DFT results

O3 Sc1 Y1 [No. 161]
functional: r2SCAN
calculated bandgap energy: 5.19 eV
measured: O3 Sc1 Y1 (phase not stated): band gap = 5.8 eV (film, co-sputtered on Ge)

CoMnRh2O6 [R3]
functional: r²SCAN+U
calculated minimum direct band gap: 0.36 eV

I1 Mg2 Sb1 [No. 122]
functional: r²SCAN+rVV10
magnetic moment: 0.00 μB per atom

B20 PtAl [No. 198], under 3 GPa pressure
functional: PBEsol
unit cell dimension a: 4.845 Å
density: 12.97 g/cm^3
mean nearest-neighbour distance: 2.585 Å
smallest first-neighbour distance of aluminum: 2.585 Å
longest Al bond length in the first coordination shell: 2.599 Å
volumetric change: -1.425 %
measured: PtAl (B20, P213) at ambient pressure: a = 4.855 Å; PtAl (P213) at ambient pressure: density = 12.8 g/cm³ (X-ray)

C1 Li1 N1 O1 [No. 160]
functional: LDA
cell volume per atom: 9.9 Å³ per atom

spinel cadmium aluminate
functional: r²SCANh
magnetic moment: 0.00 μB per atom

defect chalcopyrite mercury gallium selenide
functional: HSE06@PBE
calculated min. direct gap: 1.799 eV
measured: smallest direct gap = 1.95 eV (thiogallate, 300 K, optical)

AuBe12 [I4/mmm]
functional: PBE
magnetic moment: 0.00 μB per atom

As4 Nb1 Rb7 [No. 31]
functional: r²SCAN+rVV10
ΔEf: -0.60 eV atom⁻¹

C2 Hf1 Ta1 [No. 129], (2+2) SL
functional: PBEsol
density: 13.81 g/cm^3
mean nearest-neighbour distance: 2.218 Å
unit cell dimension a: 3.196 Å
length of lattice vector c: 9.026 Å
avg. distance from Ta to its 6 NNs: 2.244 Å
avg. distance from Hf to its 6 NNs: 2.275 Å
measured: Ta0.5Hf0.5C (alloy, rock salt, Fm-3m): density = 13.6 g/cm³ (X-ray diffraction)

nickel monoboride [No. 62]
functional: PET-OMAD-S (machine-learned potential)
cell volume per atom: 7.9 Å³ per atom
measured: NiB (Cmcm): volume = 8.02 Å³/atom (diffraction)

Ag1 Li1 Te1 [No. 216], element: Ag
functional: PBEsol, harmonic
lowest q = 0 optical phonon frequency ω calculated with PBEsol (imaginary frequencies given as negative): 103 cm-1
ω_max(Γ) (PBEsol, no NAC): 244 cm-1
min ωph(q) over cell-doubling q (PBEsol, < 0 if imaginary): 24 cm-1
PBEsol frequency of the most unstable phonon mode (negative, or 0 if no mode is unstable): 0 cm-1
maximum lattice vibrational frequency at the PBEsol level: 281 cm-1
mean vibrational frequency calculated with the PBEsol functional: 139 cm-1

Al2 Co1 Ru1 [No. 123], (1+1) SL
functional: r2SCAN
polycrystalline shear modulus in the Voigt-Reuss-Hill approximation: 126.6 GPa
E_VRH: 315.1 GPa
Drude plasma energy ħω_p averaged over directions: 5.459 eV
ωp (basal plane): 5.682 eV
Drude plasma energy ħω_p along the c axis: 4.985 eV
orientation-averaged ρλ product: 10.46 10⁻¹⁶ Ω m²

cadmium telluride
functional: PBE
cell volume per atom: 36.3 Å³ per atom
measured: volume = 34.01 Å³/atom (diffraction)

Na2 Se2 Sn1 [No. 62]
functional: r2SCAN
magnetic moment: 0.00 μB per atom

gallium oxide [No. 164]
functional: HSE06
cell volume per atom: 11.3 Å³ per atom
measured: Ga2O3 (C2/m): volume = 10.44 Å³/atom (273 K, diffraction)

schreibersite (Fe2NiP)
functional: r2SCAN
maximum atomic magnetic moment μ_max: 2.66 Bohr magnetons
volume magnetization μ0M: 1.27 T
magnitude of the spin polarisation of the Fermi-level density of states: 38 %
ferromagnetic stabilization energy relative to the lowest competing magnetic order: 62 meV per magnetic atom

Li2ZrN2 [P-3m1]
functional: r2SCAN
density: 4.38 g/cm^3
signed distance to the hull of all other phases (positive above): -114 meV atom⁻¹
cohesive energy Ec: 5.00 eV atom⁻¹

As1 B1 Mg1 O4 [No. 62]
functional: the Bethe-Salpeter equation (on r²SCAN's bands)
lowest singlet exciton binding energy from the Bethe–Salpeter equation: 1.348 eV
splitting between the lowest singlet and the lowest bright exciton: 0.000 meV
energy of the first non-dark singlet exciton relative to the lowest singlet: 0.000 meV
total oscillator strength per unit volume of the lowest-energy bright exciton: 1.10 per nm³
f_osc (first bright exciton, optimal polarization): 3.3 per nm³
singlet–triplet energy gap ΔEST: 1080.1 meV

211 MAX phase Ti2AlC, (0001) biaxial strain, ε = -2%
functional: vdW-DF
density of electronic states g(E) within roughly 0.2 eV on either side of the Fermi level: 0.371 states/eV per atom

Ge3 Si1 [No. 115], (001) biaxial strain, ε = -3%
functional: GFN1-xTB (tight binding)
cell volume per atom: 23.0 Å³ per atom

BN [F-43m], at 4 GPa
functional: GW (G0W0 from PBEsol)
calculated bandgap energy: 6.07 eV
measured: BN (zincblende, F-43m) at ambient pressure: band gap = 6.4 eV (300 K, indirect)

Al4 N3 P1 [No. 187]
functional: vdW-DF
hole effective mass (harmonic mean over directions): 1.490 mₑ

CsGeAs3O6 [R3m]
functional: r2SCAN
calculated minimum direct band gap: 2.68 eV